At the MACE-MPA-0 (machine-learned potential) level, PbGeCSi [P3m1] shows a bulk modulus B_0 of 66 GPa. At the PET-OMAD-S (machine-learned potential) level, Ti2CN [P4/mmm] shows a bulk modulus B_0 of 259 GPa. As measured, Si (diamond structure, Fd-3m) has a bulk modulus of 102 GPa (single crystal). According to DFT (r2SCAN), Si [P6122] has a bulk modulus B_0 of 86 GPa. At the DFT (PBEsol) level, SrSn [Cmcm] shows a bulk modulus B_0 of 36 GPa. Experiment gives ZnTe (F-43m) at ambient pressure a bulk modulus of 51 GPa. According to DFT (PBEsol), sphalerite ZnTe (P = 4.5 GPa) has a bulk modulus B_0 of 70 GPa. According to DFT (PBE), La3Ni4Zn4 [Immm] has a bulk modulus B_0 of 75 GPa. According to SevenNet-l3i5 (machine-learned potential), CdCSe3 [R-3c] (remark: doubtful: it relaxed to a cell whose proportions differ from the given one's by over 8%) has a bulk modulus B_0 of 33 GPa. At the PET-OMAD-S (machine-learned potential) level, D022 VAl3 shows a bulk modulus B_0 of 115 GPa.